Calculated properties

Q: What does r2SCAN give for Sr₄HfZr₃O₁₂ (P1̄, no. 2)?
A: The B is 162 GPa.

Q: What does r2SCAN give for CaMg₂AgIn₄ (R3̄m, no. 166)?
A: The real permittivity ε′ at 633 nm is -19 and the dielectric loss factor ε″ at 633 nm wavelength is 15.

Q: What does HSE06 give for YLuBiO2 (I4mm)?
A: The lowest optical phonon frequency at Γ (imaginary shown as negative) is 52.28 cm⁻¹.

Q: What does r²SCAN+rVV10 give for CsRbNa₂I₄ (P2/m, no. 10)?
A: The V_zz(Cs) is -5.37 ×10²¹ V/m², the η of the EFG at Cs is 0.26, the magnitude of C_Q(Cs) is 0.445 MHz, the highest zero-field quadrupole resonance frequency of the Cs nuclei is 0.095 MHz, the V_zz(Rb) is -2.63 ×10²¹ V/m² and the η of the EFG at Rb is 0.19.

Q: What does r2SCAN give for Gd₃WO₆(BO₃) (P6₃, no. 173)?
A: The % change in a per 1% change in cell volume is 0.34 and the percent change in lattice parameter c per 1% change in volume is 0.32.

Q: What does LDA give for rock-salt indium arsenide?
A: The volume is 22.1 Å^3/atom.
In experiments on InAs (F-43m), the volume is 27.79 Å³/atom (diffraction).

Q: What does PBEsol give for Fe₄HfSi₃ (P4/mmm, no. 123) (biaxially strained by -3% in the (001) plane)?
A: The lowest optical phonon frequency at Γ (imaginary shown as negative) is 171.7 cm⁻¹.

Task: estimate the r2SCAN result for PtSi2 (Fm-3m) (remark: without LO-TO splitting).
Answer: ω_max(Γ) 301 cm⁻¹

Task: estimate the PBEsol result for CoPt₄ (I4/mmm, no. 139) (AFM, alternating (101) planes).
Answer: ρ 19.67 g/cm^3 and ⟨d_NN⟩ 2.644 angstrom

Task: estimate the r²SCAN-L result for CoPtAs (P4/nmm, no. 129).
Answer: volume 14.1 Å^3/atom

Task: estimate the r²SCAN+U result for iron phosphate (FePO₄) (P2₁/c, no. 14).
Answer: volume 18.2 Å^3/atom
Experiment gives FePO4 (P3121) a volume of 13.62 Å³/atom (173 K, diffraction).

Q: What does r²SCAN+rVV10 give for SrCa₃Ni (P1̄, no. 2)?
A: The resistivity–mean free path product along the worst axis is 34.2 ×10⁻¹⁶ Ω m² and the current spin polarisation P is -1 %.

Q: What does r2SCAN give for CdAlCrS₄ (P4₁22, no. 91)?
A: The formation energy per atom is -1.08 eV per atom.

Task: estimate the vdW-DF-cx result for Ag3TeS3 (P21/m).
Answer: DOS within ~0.4 eV of E_F 0.227 states/eV per atom

Task: estimate the r2SCAN result for Zn₂GeS₄ (I4̄2m, no. 121) (absolute temperature 600 K).
Answer: 50% thermal conductivity accumulation frequency at 100 nm grain size 56 cm⁻¹ and 90% thermal conductivity accumulation frequency at 100 nm grain size 88 cm⁻¹

Task: estimate the EAM (force field) result for CuAl (Pm3̄m, no. 221).
Answer: volume 11.5 Å^3/atom
Experiment gives CuAl (C2/m) a volume of 14.03 Å³/atom (diffraction).

Q: What does r2SCAN give for the Zr_{Hf}-Zr_{Hf} complex in monoclinic hafnium oxide (P2₁/c, no. 14)?
A: The trap level E_t − E_v (0/-1) is 4.61 eV.

Q: What does r2SCAN give for Ba₅In₂Ge (I4/mcm, no. 140)?
A: The 4s orbital population per Ge atom (occupied states) is 1.8, the Ge 4s-band center vs. E_F (occupied states) is -7.09 eV, the 4p orbital population per Ge atom (occupied states) is 4.2 and the Ge 4p-band center vs. E_F (occupied states) is -0.86 eV.

Task: estimate the HSE06 result for TaRh₂Ni (P4/mmm, no. 123).
Answer: lowest optical phonon frequency at Γ (imaginary shown as negative) 120.8 cm⁻¹

Task: estimate the SevenNet-0 (machine-learned potential) result for a neutral Ir interstitial in Na2IrF6 (P-31m) (27-atom cell, from the pure elements).
Answer: formation enthalpy 2.26 eV

Q: What does r2SCAN give for Ta5Nb2Ni6 (R-3m)?
A: The V_zz(Nb) is -2.75 ×10²¹ V/m², the η of the EFG at Nb is 0.00, the magnitude of C_Q(Nb) is 21.3 MHz, the highest zero-field quadrupole resonance frequency of the Nb nuclei is 3.54 MHz, the V_zz(Ni) is 0.79 ×10²¹ V/m² and the η of the EFG at Ni is 0.56.

Q: What does HSE06 give for TiW2Ru (Immm)?
A: The calculated E_g is 0.00 eV.

Q: What does B3LYP give for barium tetratitanate (BaTi₄O₉) (Pmmn, no. 59)?
A: The calculated minimum direct energy gap is 4.91 eV.

Q: What does r2SCAN give for ScMgPdZn (F4̄3m, no. 216)?
A: The unscreened plasma frequency is 5.93 eV, the RMS Fermi velocity is 6.64 ×10⁵ m/s and the ρ_0 × λ is 9.60 ×10⁻¹⁶ Ω m².

Q: What does ensemble Monte Carlo (on r²SCAN's valleys corrected by HSE06) give for argutite (germanium dioxide) (bands: hse06, direction: fastest, kelvin: 300, field: 100, length: 50)?
A: The average electron transit velocity for the first 50 nm traveled in a 100 kV/cm field is 1.49 10⁷ cm/s and the electron mobility parallel to the electric field (Monte Carlo) is 460 cm²/Vs.

Task: estimate the r2SCAN result for SrBr₂·H₂O (Pnma, no. 62).
Answer: high-frequency dielectric constant 3.10, ionic permittivity 6.37, refractive index (RI) 1.76, refractive index anisotropy (Δn) 0.018, normal-incidence reflectivity from ε_∞ 0.076 and optical polarizability 11.2 Å³ per formula unit

Q: What does r2SCAN give for Zr₂Ti₃C₅ (R3̄m, no. 166)?
A: The DOS within ~0.4 eV of E_F is 0.144 states/eV per atom.

Q: What does r²SCAN+rVV10 give for Am₃Bi (P6₃/mmc, no. 194)?
A: The resistivity–mean free path product along the worst axis is 26.5 ×10⁻¹⁶ Ω m² and the current spin polarisation P is 33 %.

Q: What does HSE06 with spin–orbit coupling give for Ca2Pd2Ge (Fdd2)?
A: The undoped c-axis Seebeck coefficient at room temperature is -101 uV/K, the undoped c-axis Seebeck coefficient at 600 K is -116 uV/K and the undoped c-axis Seebeck coefficient at 900 K is -94 uV/K.

Q: What does PET-OMat-S (machine-learned potential) give for TiWV₂C₄ (C2/m, no. 12) (remark: without LO-TO splitting)?
A: The ω_max(Γ) is 710 cm⁻¹.

Task: estimate the r2SCAN result for ScAg₃Zn₂ (P6₃/mmc, no. 194).
Answer: V_zz(Sc) -2.05 ×10²¹ V/m², η of the EFG at Sc 0.00, magnitude of C_Q(Sc) 10.9 MHz, highest zero-field quadrupole resonance frequency of the Sc nuclei 2.34 MHz, V_zz(Zn) 3.83 ×10²¹ V/m² and η of the EFG at Zn 0.00

Task: estimate the HSE06 result for the Be_{B}-Be_{B} complex in cubic boron arsenide (F4̄3m, no. 216).
Answer: net spin moment at charge 0 0 μ_B, net spin moment at charge -1 1 μ_B and net spin moment at charge -2 0 μ_B